DFT results

| Crystal | Space group | System | Theory | Remark | Highest phonon wavenumber at q = 0 (without LO–TO splitting) [cm^-1] | measured |
|---|---|---|---|---|---|---|
| ordered Ga0.75Al0.25As0.75Sb0.25 | R3m | - | DFT-PBEsol | without LO-TO splitting | 336 | - |
| AgCuGeS4Zn | I-4 | +1.12% shear strain between [110] and [001] | hybrid DFT (HSE06) | without LO-TO splitting | 380 | - |
| ZrSn2Se6 | C2/m | - | vdW-DF2 | without LO-TO splitting | 211 | - |
| MgS4SiTl2 | I-42m | - | PET-OMAD-S (machine-learned potential) | without LO-TO splitting | 495 | - |
| CaAs3 | C2/m | - | PET-MAD-S 1.6 (machine-learned potential) | without LO-TO splitting | 244 | - |
| manganoblödite (Na2Mn(SO4)2·4H2O) | - | - | r2SCAN+U | without LO-TO splitting | 3524 | - |
| ordered In0.5Ga0.5P0.5Sb0.5 | P3m1 | +6.75% shear strain between [0001] and [1-100] | MACE-MPA-0 (machine-learned potential) | without LO-TO splitting | 315 | - |
| ScSn | Cmcm | - | hybrid DFT (HSE06) | without LO-TO splitting | 232 | - |
| bartelkeite (PbFeGe3O7(OH)2·H2O) | - | - | r2SCAN+U | without LO-TO splitting | 3508 | - |
| BeCuGaSe3 | Cm | - | DFT (r2SCAN) | without LO-TO splitting | 510 | - |
| Sr2Nb2O7 | Cmc21 | - | DFT (r2SCAN) | without LO-TO splitting | 859 | highest zone-centre phonon 864.9 cm⁻¹ (300 K, Raman scattering) |
| PtNi2In | I-4m2 | - | MACE-MPA-0 (machine-learned potential) | without LO-TO splitting | 199 | - |
| Mo2NiRu3 | P-6m2 | - | hybrid DFT (HSE06) | without LO-TO splitting | 292 | - |
| F20Pb7Sb2 | Imm2 | - | r2SCAN+rVV10 | without LO-TO splitting | 523 | - |
| Cs2Pd3Se4 | Fmmm | - | hybrid DFT (HSE06) | without LO-TO splitting | 251 | - |
| Cr3N | P-6m2 | on the lattice of Co3N | PET-OMat-S (machine-learned potential) | without LO-TO splitting | 578 | - |
| Sr2CrMoO6 | C2/m | - | r2SCAN+U | without LO-TO splitting | 823 | - |
| Au3Cu | Pm-3m | - | PET-OMAD-S (machine-learned potential) | without LO-TO splitting | 163 | - |
| ordered WSe0.25Te1.75 | Cm | -1.6% uniaxial strain along [001] | r2SCAN+rVV10 | without LO-TO splitting | 266 | - |
| Au3Hf2Mg | P4/mmm | at 7.5 GPa | DFT (r2SCAN) | without LO-TO splitting | 267 | - |
| GaMoO3 | C2/c | - | r2SCAN+U | without LO-TO splitting | 797 | - |
| rubidium guanidinate | Pnma | - | r2SCAN+rVV10 | without LO-TO splitting | 3463 | - |
| NaAg3SiSe4 | P-43m | - | PET-OMAD-S (machine-learned potential) | without LO-TO splitting | 369 | - |
| AlInO3 | R-3 | - | DFT (r2SCAN) | without LO-TO splitting | 693 | - |
| As2Se6Te | C2/m | - | r2SCAN+rVV10 | without LO-TO splitting | 270 | - |
| Ru3Si2Zr | P6/mmm | - | PET-OMat-S (machine-learned potential) | without LO-TO splitting | 464 | - |
| Nb4CN | Cmmm | - | hybrid DFT (HSE06) | without LO-TO splitting | 699 | - |
| YPt2Al3 | P6/mmm | - | DFT-PBEsol | without LO-TO splitting | 472 | - |
| CuRh5 | P4/mmm | at 4 GPa | MACE-MPA-0 (machine-learned potential) | without LO-TO splitting | 231 | - |
| ordered Mg0.4Hg0.6S | R-3m | - | DFT (r2SCAN) | without LO-TO splitting | 343 | - |
| HfN4WZr2 | Pmm2 | - | SevenNet-0 (machine-learned potential) | without LO-TO splitting | 616 | - |
| K2NiO2Se2Sr2 | I4/mmm | - | MACE-MPA-0 (machine-learned potential) | without LO-TO splitting | 361 | - |